Crystal; Symmetry; Case; lab value; Theory; Remark; Result
orthorhombic Mg₆SeTe₅; Cmmm; -; -; HSE06; -; calculated minimum direct band gap 1.254 eV
monoclinic BFe₄; P2₁/c; double counting: fixed, kelvin: 600; -; PBEsol+DMFT at 600 K with a fixed double counting, paramagnetic; -; "E_g (DMFT, paramagnetic) 0.0 eV; DMFT quasiparticle mass enhancement m*/m_b 3.0; Sommerfeld constant per formula unit calculated within DMFT 67.0 mJ/(mol K²); long-lived local magnetic moment (DMFT) 1.6 μB; DMFT instantaneous local magnetic moment 2.27 μB"
tetragonal Cu₂Se₂Tl; I4/mmm; -; -; LDA; -; near-Fermi-level density of states (DOS, window half-width ≈ 0.2 eV) 0.434 states/eV per atom
monoclinic Ba₂Cu₂S₅Zr; C2/m; -; -; r2SCAN+rVV10; -; ε(0) 24
rhombohedral BiBr₃Li₂Se; R3m; -; -; optB86b-vdW; -; atomic volume 28 Å^3/atom
K2PtCl6-type Cl₆Rb₂Te; -; -; volume 29.77 Å³/atom (diffraction); rev-vdW-DF2; -; atomic volume 29 Å^3/atom
trigonal Be₃KLi₂P₃; P-31m; -; -; r2SCAN+rVV10; -; "theoretical density 1.97 g/cm^3; cohesive energy E_c 3.53 eV per atom"
monoclinic F₆FeMn; C2; -; -; r2SCAN+U; -; E_f -2.7 eV per atom
monoclinic H₂In₃S₃Si₂; P2₁/m; -; -; r2SCAN+rVV10; -; atomic volume 23 Å^3/atom
trigonal AlAs₂Sc; P3m1; -; -; PBEsol; -; "Voigt–Reuss–Hill shear modulus 12.58 GPa; VRH-averaged elastic modulus E 35.36 GPa; elastic stiffness coefficient c11 85.69 GPa; elastic stiffness coefficient c12 46.63 GPa; elastic stiffness coefficient c13 51.99 GPa"
YAc2O4(N3); Cmmm; -; -; r2SCANh; -; "calculated smallest direct band-gap energy E_g,dir 3.75 eV; theoretical density 6.45 g/cm^3; energy above the lowest-energy combination of other phases 195 meV atom⁻¹"
orthorhombic Ba₂InKS₄; Cmc2₁; -; -; r2SCAN+rVV10; -; atomic volume 28 Å^3/atom
trigonal AsISn; P3m1; -; -; HSE06; -; calculated smallest direct band-gap energy E_g,dir 1.32 eV
rhombohedral MgO₂Zn; R-3m; +1.5% biaxial strain in the (11-20) plane, other dimensions held; -; PBEsol; -; "average nearest-neighbor distance ⟨d_NN⟩ 2.128 angstrom; smallest first-neighbour distance of zinc 2.155 angstrom; maximum distance from Zn to its first-shell neighbors 2.175 angstrom"
calcium–oxygen complex in 10 nm thick Al₅Ga₁₄In₁₇N₃₆; -; -; -; VASP (PBE+U); -; "defect level (VBM = 0) 0.1573 eV; log₁₀ of the Shockley-Read-Hall (SRH) carrier lifetime -4.81 s; log10 of the IQE at an injection current density of 10 A/cm² 1.91 %"
trigonal CMoSiW; P3m1; -; -; MACE-MPA-0 (machine-learned potential); -; lowest optical-branch frequency at the BZ center (negative for an imaginary mode) 101.8 cm⁻¹
perovskite F₃KMg; Pm-3m; +1% biaxial strain in the (001) plane; unstrained F3KMg (Pm-3m): electronic permittivity 1.85 (single crystal, infrared reflectivity at room temperature), refractive index 1.404 (at 632.8 nm); PBEsol; -; "lowest optical-branch frequency at the BZ center (negative for an imaginary mode) 137.0 cm⁻¹; relative permittivity ε_r (electronic contribution, averaged over directions) 2.109; long-wavelength index of refraction (isotropic average) 1.452; optical birefringence (extraordinary minus ordinary) -0.002"
rhombohedral Al₂MgSe₄; R-3m; -; -; r2SCAN+rVV10 with independent particles and HSE06's gap; -; "high-frequency dielectric constant ε_∞ in the independent-particle approximation 5.51; difference in optical absorption threshold between polarizations 0.42 eV; maximum theoretical power conversion efficiency (PCE) of a solar absorber layer 500 nm thick 8.0 %; linear absorption coefficient at a wavelength of 589 nm 0.13 per μm"
orthorhombic H₄LiNaNi; Pmmm; -; -; r²SCAN; -; calculated VBM–CBM gap 0.0 eV
rhombohedral ClHLa; R-3m; -; -; r2SCAN+rVV10; -; E_f -1.7 eV per atom
AlZrC2; R-3m; -; -; PBEsol; -; "theoretical density 5.224 g/cm^3; average nearest-neighbor distance ⟨d_NN⟩ 2.229 angstrom; a-axis lattice constant 3.243 angstrom; lattice constant c 14.89 angstrom; mean distance between the aluminum site and the 6 closest atoms 2.211 angstrom"
orthorhombic Cu₂KO₄Y; Amm2; -; -; PBEsol; -; E_f -1.6 eV per atom
cubic GePdTi; F-43m; -; -; PET-OMat-S (machine-learned potential); -; "lowest optical-branch frequency at the BZ center (negative for an imaginary mode) 202.6 cm⁻¹; lattice thermal conductivity (κ_xx + κ_yy + κ_zz)/3 at 300 K 23.18 W/(m·K); average lattice thermal conductivity of the isotopically pure crystal at 300 K 24.94 W/(m·K)"
cubic Ag₃Br₄Cu; Pm-3m; -; -; PBEsol; -; bulk elastic modulus 55 GPa
rhombohedral Co₁₅Ni₂Y₂; R-3m; -; -; r²SCAN; -; "largest local moment 1.91 μB; saturation magnetic polarisation J_s 1.29 T; magnitude of the spin polarization at the Fermi level 65 %; energy by which FM order is favored over the best competing order 138 meV per magnetic atom"
face-centered cubic Pd; -; -; -; PBE; doubtful; near-Fermi-level density of states (DOS, window half-width ≈ 0.4 eV) 1.672 states/eV per atom
WC-type NNb; P-6m2; -; -; r²SCAN; without LO-TO splitting; ω_max(Γ) 535 cm⁻¹
zinc-blende CdSe; F-43m; -; -; PBEsol; -; total energy per atom referenced to the wurtzite (B4) structure -1.14 meV atom⁻¹
cubic Cs₇NaSi₈; Pa-3; -; -; HSE06; -; calculated smallest direct band-gap energy E_g,dir 2.23 eV
hcp Mg; P63/mmc; -; a = 3.2, c = 5.2 Å, density 1.74 g/cm³ (hex); PBEsol; -; "a-axis lattice constant 3.169 angstrom; lattice constant c 5.172 angstrom; theoretical density 1.795 g/cm^3; average nearest-neighbor distance ⟨d_NN⟩ 3.168 angstrom; smallest first-neighbour distance of magnesium 3.168 angstrom; maximum distance from Mg to its first-shell neighbors 3.169 angstrom"
R-Nb₂O₅; -; -; Nb2O5 (monoclinic): formation enthalpy -1897 kJ/mol, or -2.809 eV/atom (298 K); r²SCAN; -; E_f -2.9 eV per atom
B1 CZr; -; -; bulk modulus 209 GPa (ultrasonic); r²SCAN; -; bulk elastic modulus 231 GPa